First-principles data

orthorhombic Sc7V2Te2 (space group Imm2) by PET-OMat-S (machine-learned potential) => mean atomic volume 23 Å³/atom
monoclinic Rb2Au2PuSe4 (space group C2/m) by r2SCAN+rVV10 => mean atomic volume 27 Å³/atom
monoclinic KCe2InBr8 (space group P2/m) by r2SCAN+U => mean atomic volume 40 Å³/atom
monoclinic AcWO4F (space group C2/m) by r2SCAN meta-GGA => mean atomic volume 20 Å³/atom
Ti6Al7 (space group P4/m) by r2SCAN meta-GGA => mean atomic volume 16 Å³/atom
WV4 (space group I4/m) by DFT (PBEsol) => mean atomic volume 14 Å³/atom
tetragonal copper cadmium germanium sulfide (space group I-42m) by r2SCAN meta-GGA => mean atomic volume 20 Å³/atom; vs lab value: Cu2CdGeS4 (Pmn21): volume = 19.85 Å³/atom (diffraction)